First-principles data

## cubic YAgCuIn in F-43m
PET-OMat-S (machine-learned potential) results
average volume per atom: 19.9 Å3/atom

## trigonal Sr3TiAl2O9 in P-3m1, (0001) plane strained biaxially by +1%, remaining dimensions unchanged
MACE-MPA-0 (machine-learned potential) results
frequency of the lowest Γ-point optical mode (negative values denote imaginary frequencies): 100.3 1/cm

## orthorhombic Er3Cu4Ge4 in Immm
r²SCAN results
formation energy: -0.69 eV atom⁻¹

## orthorhombic ZnNiF4 in Cmmm, calculated at 300 K
r2SCAN+U results
lattice thermal conductivity (κ_l) along [100]: 8.5 W/m-K
κ_ph ∥ b: 9.2 W/m-K
c-axis lattice thermal conductivity: 14 W/m-K

## hexagonal vanadium diselenide (VSe2) in P6_3/mmc, at the lattice parameters of VS2
r2SCAN+rVV10 results
D(E) averaged from about 0.2 eV below to about 0.2 eV above E_F: 0.188 states/eV per atom
DOS spin polarization near E_F: -21.46 %
maximum atom-resolved spin moment: 0.956 μB

## MgTa3Ru4 in Pmmm
r²SCAN results
EFG tensor eigenvalue V_zz for Mg: -0.57 ×10²¹ V/m²
Mg-site field-gradient asymmetry parameter: 0.16
magnitude of C_Q(Mg): 2.75 MHz
max. NQR freq. (Mg): 0.820 MHz

## NiAs-type IrSn
r²SCAN results
dimensionless electron–phonon coupling (EPC) strength λ: 0.35
proportion of the total e-ph coupling strength λ carried by the three lowest-lying branches: 59 %
T_c: 0.00 K
anisotropic T_c: 0.00 K
Sommerfeld constant γ including the electron-phonon factor (1 + λ): 2.3 mJ/(K² mol of formula units)
spin-summed density of states at the Fermi energy: 0.37 per eV per atom

## ScNi4Cu8 in I4/mmm
r²SCAN results
density of electronic states at ε_F: 0.48 per eV per atom

## cubic Ba6HfO8 in Fm-3m, neutral barium interstitial, supercell size: 30 atoms, reference: pure elements
MACE-MPA-0+D3(BJ) (machine-learned potential) results
E_form: 0.18 eV

## C54-titanium disilicide, neutral vacancy on the silicon sublattice, Si-rich
r²SCAN results
formation energy before geometry optimization: 2.58 eV
change in net magnetisation: 0.0 μB

## amorphous Ge37In18Se45
r2SCAN+rVV10 results
remark: a learned potential made the glass
density (d): 5.231 g/cm3
Young's modulus: 35.329 GPa
⟨CN⟩: 3.347
average bond distance: 2.589 Å
formation energy per atom: -0.232 eV atom⁻¹

## RbNa(BH4)2 in P3m1
r²SCAN results
convex hull distance ΔE_hull: 14 meV per atom
cohesive energy per atom: 3.15 eV atom⁻¹
theoretical density: 1.58 g/cm3

## Na2Ca(CO3)2 in P-4
r²SCAN results
average volume per atom: 13.7 Å3/atom
measured: Na2Ca(CO3)2 (Pbca): volume 12.20 Å³/atom (296 K, diffraction)

## TiVCr in Imma
r²SCAN results
average Bader volume per Ti atom: 11.2 Å3
average Bader volume per V atom: 14.3 Å3
average Bader volume per Cr atom: 16.4 Å3

## rhombohedral CaZrN2 in R-3m
HSE06 results
calculated minimum direct band gap: 2.13 eV
calculated band gap including spin-orbit coupling: 1.38 eV
theoretical density: 5.02 g/cm3
energy relative to competing phases: -152 meV per atom

## tetragonal BaCr2As2 in I4/mmm
r²SCAN results
remark: With all its spins parallel, the crystal lies 134 meV per spin above this order in r2SCAN, which is far more than in the model. So its spins don't follow the model, and none of these values can be relied on
site-averaged Cr spin moment (incl. induced contributions): 3.31 μB

## MoNbAs3 in C2/m
r²SCAN results
lattice parameter a: 13.95 Å
lattice constant b: 3.304 Å
length of lattice vector c: 10.05 Å
theoretical density: 7.424 g/cm3
mean nearest-neighbour distance: 2.527 Å
β (conventional cell): 127.0 °

## rhombohedral copper(II) hydrogen phosphate (CuHPO4) in R-3
r2SCAN+U results
θ_CW: -0.39 K

## hexagonal CrNb4S8 in P6_3/mmc
r²SCAN results
sum of the 0 K compliance matrix elements S11 and S12: 3.99 1/TPa
S13 at 0 K: -0.91 1/TPa
S33 at 0 K: 8.66 1/TPa

## quicklime (CaO)
r²SCAN results
energy of the next band above the CBM at the same k-point, relative to the CBM: 4.64 eV
minimum VB1–VB2 splitting over states near the VBM: 0.00 eV
m_h* along the lightest direction: 1.41 m₀
hole effective mass in the heaviest direction: 1.41 m₀
energy separation between the VBM and the opposite-spin valence band edge: 0.00 eV
separation ΔE between the top valence band and the next lower band at the hole band edge: 0.00 eV

## tetragonal Ca4Ni3In16 in P4/mmm
r²SCAN results
width of the energy range where the principal components of Re ε differ in sign: 0.00 eV
interband ε_2 averaged over 800–2500 nm: 60

## monoclinic Ba2Mg6PbSi2 in Cm
PBEsol results
D(E) averaged from about 0.4 eV below to about 0.4 eV above E_F: 0.398 states/eV per atom

## rhombohedral TiSnF6 in R-3
r²SCAN results
theoretical density: 3.70 g/cm3
cohesive energy per atom: 4.82 eV atom⁻¹

## Cs2Al4SiP6 in P-4m2
HSE06 with spin-orbit coupling results
calculated bandgap: 0.79 eV

## Ni2Ge/c-BN(001) stack
r²SCAN results
interface energy per unit area: 4.81 J m-2

## rhombohedral RbSrCl3 in R-3, (10-14) slab
r²SCAN results
surface energy: 0.20 J m-2

## hexagonal Rb2Se2 in P-62m
r2SCAN+rVV10 shifted to the HSE06 gap results
RI at 589 nm (polarization ⊥ c): 1.83
real part of the refractive index for E ∥ c at 589 nm: 2.20

## NaSn2(PO4)3 in R-3c, self-trapped electron
r²SCAN results
trapping energy: 0.57 eV
energy level below the conduction band minimum: 2.51 eV
lattice deformation energy: 1.94 eV

## hexagonal lanthana, silicon atom occupying a lanthanum lattice site next to a hydrogen interstitial defect
HSE06 results
pair binding energy (energy released on pairing) for Fermi level at the host's own trapped hole's level: 0.77 eV
pair binding energy (energy released on pairing) for E_F = E_v + E_g/2: 0.77 eV
pair binding energy (energy released on pairing) for n-type limit, E_F = E_c: 0.20 eV
pair binding energy (energy released on pairing) for neutral defects: 3.38 eV

## Ca8MgRh2 in C2/m
r²SCAN results
formation energy: -0.20 eV atom⁻¹

## orthorhombic Pd2Pt5Al in Pbam
r²SCAN results
EFG tensor eigenvalue V_zz for Pd: 1.37 ×10²¹ V/m²
magnitude of C_Q(Pd): 21.9 MHz
max. NQR freq. (Pd): 6.20 MHz
EFG tensor eigenvalue V_zz for Al: -0.74 ×10²¹ V/m²
Al-site field-gradient asymmetry parameter: 0.16

## hexagonal Lu5Sn3 in P6_3/mcm
r²SCAN results
worst-axis ρ_0λ: 44.1 ×10⁻¹⁶ Ω m²